First-principles data

[r2SCAN meta-GGA] Zr6ZnBi intermetallic (Pm-3): total spin magnetization with SOC = 0.90 μB per formula unit
[r2SCAN meta-GGA] cobalt bromide (CoBr2) (Pna21), (110) surface plane: surface ionization energy = 6.53 eV
[r2SCAN+U] SrLa2Mn2O7 (I4/mmm): volume-normalised absorption cross-section of a small spherical particle in water over 400–700 nm = 11 μm²/μm³, volume-normalised absorption cross-section of a small spherical particle in water over 700–1350 nm = 15 μm²/μm³
[r2SCAN meta-GGA] Pd3In2 intermetallic (P63/mmc): ρλ figure of merit along the worst transport axis = 29.7 ×10⁻¹⁶ Ω m²
[vdW-DF2] delafossite AgInO2 (R-3m): V/N = 16.3 Å3/atom; vs experiment: volume = 14.63 Å³/atom (diffraction)
[r2SCAN meta-GGA] lanthanum zinc germanide (La3ZnGe3) (Imm2): Zn-site Vzz = 1.70 ×10²¹ V/m², quadrupole asymmetry parameter for zinc = 0.96, Zn quadrupolar coupling magnitude = 5.01 MHz, highest nuclear quadrupole resonance frequency of zinc = 1.33 MHz
[r2SCAN meta-GGA] LaMgCo2Ge2 (P4mm): mean atoms-in-molecules (AIM) basin volume for La = 23.6 Å³, mean atoms-in-molecules (AIM) basin volume for Mg = 8.5 Å³, mean atoms-in-molecules (AIM) basin volume for Co = 14.6 Å³, mean atoms-in-molecules (AIM) basin volume for Ge = 25.0 Å³
[evGW@r2SCAN] In3GaP2Sb2 (C2), +1% biaxial strain in the (100) plane: calculated E_gap = 0.83 eV